Simulation summary

- C2H3N3O5SZn2 (Pnma): r2SCAN+rVV10 B/G 2.68, speed of sound (longitudinal) 5.24 km/s, speed of sound (transverse waves) 2.62 km/s, average speed of sound 2.94 km/s, Debye temperature 399 K, κL,min 1.2 W/m-K
- chalcopyrite AIS (I-42d): optB88-vdW mean atomic volume 25.1 Å³/atom [experiment: volume = 24.16 Å³/atom (diffraction)]
- K2LaUTe4 (P2/m): r2SCAN+rVV10 opposite-spin valence band edge below the VBM 1.49 eV, opposite-spin conduction band edge above the CBM 0.22 eV
- InAlO2 (R-3m), Ge substituting for Al, 1 in 7: r2SCAN lattice parameter along the a axis 2.906 Å, lattice constant c 19.82 Å, ⟨d⟩ from the doped site to its 6 NNs 1.923 Å, change in cell volume per atom 3.064 %
- tetragonal Ti2Li (I4/mmm), on the lattice of Ti2Ag: r2SCAN mean NN distance 2.801 Å, average of the 12 shortest interatomic distances from the Li site 2.939 Å
- rhombohedral Zn2HfSnO6 (R3): PBEsol0 Hill shear modulus 52.33 GPa, VRH-averaged elastic modulus E 143.3 GPa, highest Gamma-point phonon wavenumber of the calculated cell 678.6 cm-1, mixing energy relative to ZnSnO3 and ZnHfO3 in the R-3 structure 19.89 meV/atom, isotropic Poisson ratio (VRH) 0.369, longitudinal wave velocity of the polycrystalline aggregate 5.699 km/s
- CrPt4CuGa2 (P4/mmm): r2SCAN B0 204 GPa
- tetragonal Ti2TaAl (P4/mmm): r2SCAN calculated bandgap energy 0.00 eV
- monoclinic CaBiS2Cl (C2/m): SevenNet-l3i5 (machine-learned potential) Hill shear modulus 11.98 GPa, VRH-averaged elastic modulus E 30.88 GPa, isotropic Poisson ratio (VRH) 0.289, longitudinal wave velocity of the polycrystalline aggregate 3.089 km/s, transverse sound velocity vt of the polycrystalline aggregate 1.682 km/s, elastic-constant Debye temperature TD 185.4 K
- tetragonal MnNiZn2 (I4/mmm), at 3 GPa: LDA density of electronic states g(E) within roughly 0.2 eV on either side of the Fermi level 0.565 states/eV per atom, mean magnitude of the group velocity on the Fermi surface 3.757 10⁵ m/s, DOS spin polarization near EF -50.48 %, largest local magnetic moment (spin contribution) 3.109 μB
- monoclinic Mn2Co5Ir13(0 0 1) surface (Cm): RPBE DFT (RPBE) adsorption energy for O* 0.70 eV, DFT (RPBE) adsorption energy for N* -0.13 eV, ΔE_N* − ΔE_O* (RPBE) -0.83 eV
- sillenite-type Bi12TiO20: r2SCAN (remark: signs depend on the cell's orientation) ionic Pockels coefficient r41 4.10 pm/V
- monoclinic Tb2OS2 (P21/c), at 600 K: r2SCAN force from third-order IFCs as % of that from second-order IFCs at classical thermal displacements 22, 100 × τ_4ph⁻¹/τ_total⁻¹ for heat-carrying modes 8, percent of lattice heat conduction due to interband phonon tunneling 16
- Sc2TiO5 (Pnma): r2SCAN c-axis hole mass mh,c 2.3 m0, effective mass of holes in the b direction 4.8 m0, hole mass along the a-axis 8.7 m0
- cubic Hf3GeO8 (P-43m): r2SCAN (remark: signs depend on the cell's orientation) second-harmonic generation coefficient d14 -2.78 pm/V
- rhombohedral NaBe6Br13 (R-3): r2SCAN+rVV10 B0 16 GPa
- trigonal K2RhN2 (P-3m1): r2SCAN Re εr at 633 nm wavelength 2.4, Im(ε) at 633 nm 1.2
- monoclinic MnHfO4 (P2/c): r2SCAN+U AFM ordering temperature (TN) 61 K, magnetic ordering temperature in the mean-field approximation 97 K, Curie–Weiss temperature -82 K, magnon energy bandwidth 18 meV, maximum spin wave speed c_max 6.2 km/s, slowest magnon speed 4.1 km/s
- trigonal Ba3BiPu2O9 (P-3m1): r2SCAN ab-plane hole mass 8.3 m0, c-axis hole mass mh,c 34 m0
- cubic NaBr(100) with a tetragonal WSi2(001) overlayer: r2SCAN+rVV10 shortest film–substrate distance 2.79 Å, interface dipole 0.71 eV
- tetragonal CdZnTe2 (P-4m2), Cd interstitial, in the growth that favours it most: r2SCAN+rVV10 with HSE06 band edges (remark: further charges may be stable) energy of formation for net charge +2 with the electron chemical potential at the VBM -0.07 eV, energy of formation for net charge +1 with the electron chemical potential at the VBM 1.05 eV, energy of formation for net charge 0 with the electron chemical potential at the VBM 2.38 eV
- orthorhombic Cs2NaCl3 (Cmcm): r2SCAN+rVV10 electron density-of-states effective mass 0.44 m0, NC (300 K) 7.3e+18 cm^-3, energy separation between the two lowest conduction bands 0.64 eV, hole effective mass 2.7 m0, hole DOS mass mdh 4.9 m0, 300 K effective density of valence-band states NV 2.7e+20 cm^-3
- MgNbPt6 (P4/mmm): r2SCAN plasma frequency ωp 3.36 eV, root mean square (RMS) electron velocity on the Fermi surface 3.73 ×10⁵ m/s, ρλ 18.6 ×10⁻¹⁶ Ω m², plasma frequency along the direction where it is lowest 3.10 eV, maximum plasma frequency 3.48 eV, ρλ product along the best axis 17.7 ×10⁻¹⁶ Ω m²
- tetragonal Y2Ir5SnSi2 (P4/mbm): r2SCAN average imaginary part of the interband relative permittivity (800–2500 nm) 20
- monoclinic Ag3BiF8 (P2): r2SCAN average Ag Bader charge 1.12 e, average Bi Bader charge 2.23 e, average F Bader charge -0.70 e
- Cd4TeSeS2 (I-42m): r2SCAN with spin–orbit coupling (remark: The undoped crystal's own electrons and holes change the coefficient by 10 μV/K or more up to 10¹⁸ per cm³ at 900 K, and the second set's often at heavier doping and lower temperature too. Those values hang on the gap, and on giving electrons and holes the same relaxation time. r2SCAN usually makes a gap too narrow. HSE06 gives these bands a gap of 1.44 eV) equilibrium electron-hole pair density of the undoped crystal at 600 K 8.4e+14 cm^-3, equilibrium electron-hole pair density of the undoped crystal at 900 K 4.9e+16 cm^-3
- orthorhombic KSr2NpO5 (Immm): r2SCAN calculated smallest direct band-gap energy Eg,dir 1.20 eV
- rhombohedral Pt9Ag17Al (R3m): r2SCAN formation enthalpy -0.09 eV/atom
- AgMnSi (P4/nmm): SevenNet-0 (machine-learned potential) formation enthalpy 0.05 eV/atom
- Mn3Sc3S8 (C2/m): HSE06 calculated smallest direct band-gap energy Eg,dir 1.16 eV
- wolframite InTaO4 (P2/c): Boltzmann equation in r2SCAN relative coherence contribution to the lattice thermal conductivity at 300 K (BTE, r2SCAN) 3.00 %, r2SCAN Boltzmann-transport lattice thermal conductivity anisotropy (highest/lowest direction) at 300 K 1.68, smallest eigenvalue of the κL tensor at 300 K (r2SCAN-BTE) 9.54 W/m-K, r2SCAN BTE mode-averaged phonon linewidth normalized by frequency at 300 K 1.40 %, r2SCAN BTE lattice thermal conductivity at 300 K, averaged over x, y and z 12.75 W/m-K, average lattice thermal conductivity at 300 K for a grain size of 20 nm (r2SCAN) 4.8 W/m-K
- Zr0.5Y0.5B12 (Fm-3m), random alloy: r2SCAN mixing enthalpy -1.3 meV/atom, interaction parameter of mixing Ω_mix -0.068 eV per shared site, density 3.54 g/cm3, excess volume relative to Vegard's law 0.0 %